Simulation summary

r2SCAN+rVV10 gives Ge<sub>2</sub>SeTe [Pm, No. 6] a bulk modulus of elasticity at 300 K of 33 GPa, a heat capacity at constant pressure (T = 300 K) of 98.0 J/(mol K) and a specific heat (300 K) of 0.278 J g⁻¹ K⁻¹. As measured, Ge2SeTe (alloy, R3m) has a bulk modulus of 43 GPa (synchrotron powder XRD in a diamond anvil cell). DFT (r2SCAN) gives Al<sub>7</sub>C<sub>3</sub>N<sub>3</sub> [P6<sub>3</sub>mc, No. 186] a bulk modulus of elasticity at 300 K of 175 GPa, a heat capacity at constant pressure (T = 300 K) of 213 J/(mol K), a specific heat (300 K) of 0.799 J g⁻¹ K⁻¹ and an electronic part of the specific heat of 1 J/(mol K).